Simulation summary

According to r2SCAN0, tetragonal FrLiHgTe₂ (space group I-4m2) has a theoretical smallest direct gap of 2.180 eV and a median photon energy hν for optical transitions of 5.941 eV. At the r2SCAN with HSE06 band edges level, Ca incorporated on the Ag sublattice in monoclinic AgPO₃ (space group P2₁/c) (in the growth that favours it most) shows an E_form (E_F at midgap) of 1.67 eV. At the r2SCAN level, trigonal Zr₂N₂Se (space group P-3m1) shows a distance to the convex hull of 13 meV/atom, a cohesive energy of 6.58 eV atom⁻¹ and a volumetric mass density of 6.26 g cm⁻³. According to MACE-MPA-0 (machine-learned potential), orthorhombic MnCd₃O₄ (space group Pmmm) (on the lattice of MgCd3O4) has a lowest optical phonon frequency at Γ (imaginary shown as negative) of 87.33 cm^-1. At the r2SCAN+rVV10 level, cubic K₂Pb₂O₃ (space group I2₁3) shows a total magnetic moment per atom of 0.00 μ_B/atom. At the r2SCAN+rVV10 level, In₀.₁₆Ge₀.₁₈Se₀.₃₇S₀.₂₉ glass (remark: a learned potential made the glass; this method failed its lab check; its conductivities tend to be low) shows a vibrational thermal conductivity at 100 K in the Allen–Feldman model of 0.149 W/(m K), a vibrational thermal conductivity at 150 K in the Allen–Feldman model of 0.161 W/(m K), a vibrational thermal conductivity at 200 K in the Allen–Feldman model of 0.167 W/(m K), a vibrational thermal conductivity at 250 K in the Allen–Feldman model of 0.170 W/(m K), a vibrational thermal conductivity at 400 K in the Allen–Feldman model of 0.173 W/(m K) and a vibrational thermal conductivity at 500 K in the Allen–Feldman model of 0.174 W/(m K). At the r2SCAN level, EuFe2B6 (space group Immm) shows a per-atom electron population of the occupied B(2p) states of 2.5 and a B 2p-band center vs. E_F (occupied states) of -5.12 eV. At the r2SCAN level, cubic Zr₃ZnN (space group Pm-3m) shows a CIELAB lightness L* of 77, an a* value of 4, a CIELAB b* of -5 and a C*_ab of 6. According to HSE06, rhombohedral Zn₂AlGa₃O₈ (space group R-3m) has a theoretical bandgap of 4.74 eV. At the r2SCAN+rVV10 level, trigonal Gd₂CI₂ (space group P-3m1) shows a distance to the convex hull of 52 meV/atom, a cohesive energy of 4.97 eV atom⁻¹, a volumetric mass density of 6.96 g cm⁻³ and a formation enthalpy with spin-orbit coupling of -1.118 eV atom⁻¹. According to HSE06, a (100)-oriented tetragonal CrBO₄ surface (space group I-4) (4.6 Å film) has a maximum spin magnetic moment on a single atom of 1.073 Bohr magnetons. At the r2SCAN level, Mg2Rh2Si (space group P4/mbm) shows an average net Bader charge per Mg atom of 1.57 e, an average net Bader charge per Rh atom of -1.90 e and an average net Bader charge per Si atom of 0.66 e. According to r2SCAN, CaLuAgS3 (space group C2/m) has a per-atom electron population of the occupied Ag(4d) states of 9.8, a band center ε_4d − E_VBM of occupied Ag states of -3.84 eV, a per-atom electron population of the occupied Lu(5d) states of 1.9, a per-atom electron population of the occupied Lu(4f) states of 14, a band center ε_4f − E_VBM of occupied Lu states of -4.91 eV and a per-atom electron population of the occupied S(3p) states of 5.0. According to HSE06+BSE, rhombohedral Li₃MoO₃F₃ (space group R3) (at 6 GPa) has an E_b (lowest direct exciton) of 2.810 eV, an excitation energy of the lowest-lying bright excitonic state of 4.193 eV and a refractive index at λ = 589 nm from the Bethe–Salpeter equation of 1.828. At the r2SCAN level, a (001)-oriented tetragonal Sr₄Fe₃RuO₁₂ surface (space group P4/mmm) (Fe₂O₄-terminated, with Sr₂O₂ beneath and, on the other side, Sr₂O₂-terminated, with FeRuO₄ beneath) shows an average surface energy of 1.26 J m⁻² and a mean direction-averaged surface stress (tensile positive) of 2.5 N/m. At the r2SCAN level, Mg2SbN (space group P63/mmc) shows a free-carrier plasma energy without interband screening of 6.47 eV, a smallest eigenvalue of the unscreened plasma frequency tensor of 0.11 eV, a lowest plasmon excitation energy of 16.65 eV, an interband absorption onset energy of 0.91 eV and a solar energy absorption of an opaque layer of 42 %. At the r2SCAN level, Bi2CdGeO6 (space group Pbcn) (at 300 K) shows a third- to second-order force ratio F_3/F_2 in percent at classical thermal displacements of 16, a percent 4-phonon contribution to τ⁻¹ of heat-carrying phonons of 16 and a percentage of lattice thermal conductivity from wave-like tunnelling of 47. At the PBEsol level, monoclinic RbInSe₂ (space group C2/m) shows a volume per atom of 28.3 A^3/atom. Experimentally, RbInSe2 (C2/c) has a volume of 32.77 Å³/atom (diffraction). At the r2SCAN level, tetragonal Tl₃Cd₂F₇ (space group I4/mmm) shows a per-atom electron population of the occupied Tl(6s) states of 1.9, a band center ε_6s − E_VBM of occupied Tl states of -2.16 eV, a per-atom electron population of the occupied Tl(6p) states of 0.4, a band center ε_6p − E_VBM of occupied Tl states of -2.58 eV, a per-atom electron population of the occupied Cd(4d) states of 9.9 and a band center ε_4d − E_VBM of occupied Cd states of -5.37 eV. According to HSE06, N incorporated on the O sublattice in tetragonal BaMoO₄ has an ε(2+/3+) − E_v of 1.31 eV, an E_c − ε(2+/3+) of 4.27 eV, an acceptor ionization energy (−/0) of 2.51 eV and an E_c − ε(−/0) of 3.07 eV. According to r2SCAN+rVV10, tetragonal La₅PdSe₄ (space group I4/mmm) has a free-carrier plasma energy without interband screening of 3.09 eV, a smallest eigenvalue of the unscreened plasma frequency tensor of 1.67 eV, a lowest plasmon excitation energy of 11.52 eV, a solar energy absorption of an opaque layer of 51 %, a T_vis of a 10 nm film of 61 % and a spectral extent of optical hyperbolicity of 0.00 eV. According to r2SCAN, Sc4PdZn2In (space group R-3m) has a plasma frequency of 3.68 eV, a root-mean-square Fermi velocity of 4.12 ×10⁵ m/s, a ρ·λ of 16.4 ×10⁻¹⁶ Ω m², a ħω_p,min of 3.66 eV, a largest principal value of ω_p of 3.74 eV and a product of bulk resistivity and mean free path (ρ_0λ) along the optimal axis of 16.1 ×10⁻¹⁶ Ω m². According to HSE06+SOC, n-type conduction in tetragonal Ag₂BeSiSe₄ (space group I-4) has an absolute Seebeck coefficient S(T = 600 K) at doping level N = 1e+18 cm⁻³ of -363 μV/K, an absolute Seebeck coefficient S(T = 600 K) at doping level N = 1e+19 cm⁻³ of -178 μV/K and an absolute Seebeck coefficient S(T = 600 K) at doping level N = 1e+20 cm⁻³ of -61 μV/K. According to r2SCAN+U, trigonal RbCr(SO₄)₂ (space group P-3) has a vibrational free energy at 50 K of 92 meV/atom, a vibrational free energy at 100 K of 90 meV/atom, a vibrational free energy at 200 K of 80 meV/atom, a vibrational free energy at 298 K of 64 meV/atom, a vibrational free energy at 600 K of -15 meV/atom and a vibrational free energy at 1000 K of -172 meV/atom.